HSE06 run on WAlO4 (space group Cmmm) finished: mean atomic volume = 10 Å^3/atom [measured: WAlO4 (C2/m): volume 9.78 Å³/atom (diffraction)]
SG4 run on CeNiCd (space group P-62m) finished: mean atomic volume = 20 Å^3/atom
r²SCAN run on Sr4AgIn3 (space group P4/mmm) finished: mean atomic volume = 33 Å^3/atom
r²SCAN+rVV10 run on TlOs3O9 (space group P6/mmm) finished: mean atomic volume = 13 Å^3/atom
r²SCAN run on Cu4Ni2InSn (space group Imma) finished: mean atomic volume = 13 Å^3/atom
r²SCAN run on RbSO2F (space group P21/m) finished: mean atomic volume = 19 Å^3/atom [measured: volume 19.46 Å³/atom (diffraction)]
BEEF-vdW run on ZrAuGa (space group C2/m) finished: mean atomic volume = 19 Å^3/atom
LDA run on TiGeO4 (space group I-4m2), (001)-plane biaxial strain: +2% finished: mean atomic volume = 11 Å^3/atom
r²SCAN run on Ca4GeP (space group P4/mmm) finished: mean atomic volume = 28 Å^3/atom
r²SCAN run on ZnInPS (space group R3m) finished: mean atomic volume = 23 Å^3/atom
r²SCAN run on BaP (space group P-6m2) finished: mean atomic volume = 34 Å^3/atom
r²SCAN+U run on CuNiRhF6 (space group P42nm) finished: mean atomic volume = 12 Å^3/atom
r²SCAN+rVV10 run on rhombohedral elemental antimony (space group R-3m) finished: mean atomic volume = 31 Å^3/atom [measured: volume 30.21 Å³/atom (299 K, diffraction)]
MS-B86bl run on YTaAs (space group I4/mmm) finished: mean atomic volume = 20 Å^3/atom
GFN1-xTB (tight binding) run on 1T-TiS2 (space group P-3m1) (remark: doubtful: it relaxed to a cell whose proportions differ from the given one's by over 8%) finished: mean atomic volume = 17 Å^3/atom [measured: volume 18.96 Å³/atom (diffraction)]
r²SCAN+U run on Y-type hexaferrite BaZnFe6O11 finished: mean atomic volume = 11 Å^3/atom
r²SCAN run on Ce3Ti2N6 (space group I4/mmm) finished: mean atomic volume = 14 Å^3/atom
r²SCAN run on La3Ni2Pt2Ge4 (space group Immm) finished: mean atomic volume = 20 Å^3/atom
PBE0 run on trinickel silicide (space group Pm-3m) finished: mean atomic volume = 10 Å^3/atom
PBEsol run on Ag7Bi3 (space group C2/m) finished: mean atomic volume = 20 Å^3/atom
r²SCAN+U+rVV10 run on Ga2SnVO4 (space group P2/c) finished: mean atomic volume = 15 Å^3/atom
HSE06 run on B2 CoGa (space group Pm-3m), +2% uniaxial strain along [001] finished: mean atomic volume = 12 Å^3/atom [measured: unstrained CoGa (Pm-3m): volume 11.92 Å³/atom (diffraction)]
r²SCAN run on VRh5In4 (space group P4/mmm) finished: mean atomic volume = 16 Å^3/atom
HSE06 run on Y6In2GaP3 (space group C2/m), (010)-plane biaxial strain: -0.5% finished: mean atomic volume = 26 Å^3/atom
r²SCAN run on CeIn3S6 (space group P21/m) finished: mean atomic volume = 22 Å^3/atom
r²SCAN+rVV10 run on PbSb2O6-type SrSb2O6 (space group P-31m) finished: mean atomic volume = 14 Å^3/atom [measured: volume 14.35 Å³/atom (294 K, diffraction)]
PET-OMAD-S (machine-learned potential) run on KYTe2 (space group R-3m) finished: mean atomic volume = 34 Å^3/atom
r²SCAN run on CaTi(PO4)2 (space group C2/m) finished: mean atomic volume = 12 Å^3/atom
r²SCAN run on InGa4As5 (space group R3m) finished: mean atomic volume = 24 Å^3/atom
r²SCAN run on Co6NiAs4 (space group P-6m2) finished: mean atomic volume = 12 Å^3/atom
r²SCAN run on LaC2IO6 (space group C2/c) finished: mean atomic volume = 15 Å^3/atom
vdW-DF3-opt2 run on Ni3P (space group P6322) finished: mean atomic volume = 12 Å^3/atom [measured: Ni3P (I-4): volume 10.98 Å³/atom (diffraction)]